PBEsol predicts that CsCl-type AgSc (uniaxially strained by +3% along [001]) has a lowest zone-center optical phonon frequency (negative if imaginary) of 165.6 cm^-1.
r2SCAN+D4 predicts that AlIrMo (space group No. 216) has a net magnetic moment μ of 0.00 μ_B/atom.
Experimentally, SrS (Fm-3m) has a = 6.015 Å and a density of 3.7 g/cm³ (cubic, 288 K). PBEsol predicts that rock-salt strontium monosulfide (space group No. 225) has a unit cell dimension a of 5.968 Å, a ρ of 3.740 g cm⁻³, a ⟨dNN⟩ of 2.984 Å, a minimum first-shell distance around Sr of 2.984 Å and a longest Sr bond length in the first coordination shell of 2.984 Å.
r2SCAN+rVV10 predicts that Sc2C (discandium carbide) (space group No. 186) has a ρ of 3.18 g cm⁻³, a signed distance to the hull of all other phases (positive above) of 16 meV per atom, a cohesive energy per atom of 5.95 eV/atom and a total density of states (TDOS) at EF of 0.16 per eV per atom.